Molybdenum's atomic electron affinity is 0.75 eV.

The atomic electron affinity of sulfur is 2.08 eV.

In the gas phase, tungsten has an atomic electron affinity of 0.82 eV as a free atom.

Rubidium's atomic electron affinity is 0.49 eV.

The atomic electron affinity of helium is not positive, as its atom forms no stable anion.

The measured atomic electron affinity of hydrogen is 0.75 eV.